First-principles data

Formula; Space group; System; Method; Remark; Result; measured
monoclinic AgMnO₇V₂; C2; -; r2SCAN+U; -; "Bader partial charge averaged over Ag sites 0.78 e; Bader partial charge averaged over Mn sites 1.93 e; Bader partial charge averaged over V sites 2.29 e; Bader partial charge averaged over O sites -1.04 e"; -
(010)-oriented monoclinic CGeMn₂Sc₂Si surface; Cm; CGeMn2Sc2Si-terminated, with CGeMn2Sc2Si beneath; r²SCAN; -; m_loc of the uppermost Mn sites 2.85 μB; -
monoclinic S₂Se₂Sn₃; C2/m; -; r2SCAN and r2SCAN+rVV10; -; highest polar LO phonon frequency 281 cm-1; -
orthorhombic LaInO3; Pnma; -; r²SCAN; -; "rms displacement of O along the a axis at 298 K 0.089 Å; root mean square displacement (RMSD) of O along the crystallographic b axis at 298 K 0.095 Å; r.m.s. amplitude of thermal vibration of O along the c-axis at T = 298 K 0.089 Å"; -
Mg2Cd2Hg2TeS5; C2; -3% uniaxial strain along [010]; GGA-PBEsol; -; mean atomic volume 25.5 Å^3/atom; -
monoclinic O₂Zr; -; substitutional Mg on the Zr site neighboring substitutional Y on the Zr site; HSE; the host may rearrange around Mg_Zr–Y_Zr(+1); "trap level Et − Ev (+1/0) 0.71 eV; trap depth Ec − Et (+1/0) 4.50 eV"; -
tetragonal Al₅FeLa; P4/mmm; -; r²SCAN; -; "hyperbolic bandwidth 0.00 eV; average imaginary part of the interband relative permittivity (800–2500 nm) 40"; -
tausonite (O₃SrTi); -; substitutional Ni on the Ti site, in the growth that favours it most; r2SCAN with HSE06 band edges; "further charges may be stable; The perfect crystal gains by a distortion that a defect or a carrier set off in another calculation, so it is probably unstable at 0 K, and these numbers are for the undistorted form"; "E_f(q = 0, EF = E_VBM) 0.61 eV; E_f(q = -1, EF = E_VBM) 2.10 eV; E_f(q = -2, EF = E_VBM) 3.59 eV"; -
monoclinic C₄H₈Cl₂O₂Sn; P2₁/c; -; r2SCAN+rVV10; -; CBM effective mass 1.30 m_0; -
melt-quenched amorphous germanium-antimony-selenium (34 at.% Ge, 34 at.% Sb and 32 at.% Se); -; -; r2SCAN+rVV10; a learned potential made the glass; mass density ρm 5.39 g/cm^3; -
trigonal CoGeNi₃Si; P3m1; -; r²SCAN; -; DOS within ~0.2 eV of EF 0.558 states/eV per atom; -
tetragonal AgCrHf₂; P4/mmm; -; GGA-PBEsol; -; bulk modulus B 137 GPa; -
rhombohedral CoY; R3̄m; -; r2SCAN+rVV10; -; "shear modulus 27.1 GPa; elastic modulus (E) 70.9 GPa; lateral contraction ratio ν 0.31; crystallographic density Dx 5.44 g/cm^3; bulk modulus 61.4 GPa; universal anisotropy index A^U 1.2"; -
Nb3V2O6; P63/mcm; -; r2SCAN+U; -; magnetic moment per atom 0.00 μB/atom; -
tetragonal Be₄Pd; I4/m; -; r²SCAN; -; computed energy band gap 0.00 eV; -
hexagonal CN₂O₂Y₂; P6₃/mmc; +1.5% uniaxial strain along [0001]; LAK; -; computed minimum direct band gap 4.260 eV; -
TiW7; Im-3m; -; r²SCAN; -; bulk modulus B 295 GPa; -
tetragonal AlB₂Ir₅Ti₂; P4/mbm; -; r²SCAN; -; ρ × λ (worst axis) 170 ×10⁻¹⁶ Ω m²; -
rhombohedral AlBi₂FeO₆; R3; at 300 K; r2SCAN+U; -; "grain-interior phonon thermal conductivity parallel to a at 100 nm grain size 2.4 W m-1 K-1; κL along b in a single 100 nm grain 2.4 W m-1 K-1; lattice thermal conductivity along the c axis within a single 100 nm grain 2.1 W m-1 K-1"; -
AgGeSeS2; C2/m; -; DFT-LDA; -; E_f -0.22 eV per atom; -
monoclinic CaGe₄In₃; P2₁/m; -; r²SCAN; -; mean atomic volume 26.0 Å^3/atom; -
tetragonal B₈Co₂Ru₁₈Ti₉; P4/mbm; -; r²SCAN; -; "N_3d(EF) of Ti in states/(eV·Ti atom) 0.28; N_3d(EF) of Co in states/(eV·Co atom) 0.58; N_4d(EF) of Ru in states/(eV·Ru atom) 0.36; N_2p(EF) of B in states/(eV·B atom) 0.10"; -
rock-salt HgTe; Fm-3m; (210) surface, ending in half a plane of HgTe over HgTe; r2SCAN+rVV10; -; "change in distance of the outermost Te atoms from the slab midplane on relaxation 0.00 Å; change in distance of the outermost Hg atoms from the slab midplane on relaxation -0.21 Å"; -
RbLiSeO4; P63; -; HSE; -; computed energy band gap 6.12 eV; -
monoclinic P₄V; C2/c; -; r²SCAN; -; "elastic constant C11 239 GPa; elastic constant C12 66.8 GPa; elastic constant C13 16.0 GPa; elastic constant C22 191 GPa; elastic constant C23 2.5 GPa; elastic constant C33 189 GPa"; -
D0a NbNi₃; -; -2% uniaxial strain along [100]; r²SCAN; -; mean atomic volume 11.9 Å^3/atom; unstrained NbNi3 (Pmmn): volume = 12.32 Å³/atom (diffraction)
(110)-oriented tetragonal Al₄CrRu₅ surface; P4/mmm; 8.4 Å film; r2SCAN+rVV10; -; "DOS within ~0.2 eV of EF 0.800 states/eV per atom; spin polarization near the Fermi level 18.73 %; largest local spin magnetic moment μ_spin 2.757 μB"; -
tetragonal ordered Ga₀.₅Al₀.₅Se; I4/mcm; +1% biaxial strain in the (001) plane; rSCAN; -; mean atomic volume 24.0 Å^3/atom; -
rhombohedral ordered CoGa₀.₇₅Al₀.₂₅; R3̄m; -; GGA-PBEsol; -; DOS within ~0.2 eV of EF 0.646 states/eV per atom; -
orthorhombic Mg₂MnRh₃; Cmmm; -; r²SCAN; -; E_f -0.47 eV per atom; -
monoclinic C₂H₄N₂S₂; P2₁/c; at 2 GPa; HSE06+D3(BJ); without LO-TO splitting; highest Γ-point phonon frequency 3244 cm-1; -
triclinic AgBi₃O₁₀P₂; P1; Ag self-interstitial, in equilibrium with the phases into which the crystal would decompose; r2SCAN with HSE06 band edges; -; "E_f(q = +1, EF = E_VBM) 0.17 eV; E_f(q = 0, EF = E_VBM) 2.60 eV; E_f(q = -1, EF = E_VBM) 5.09 eV"; -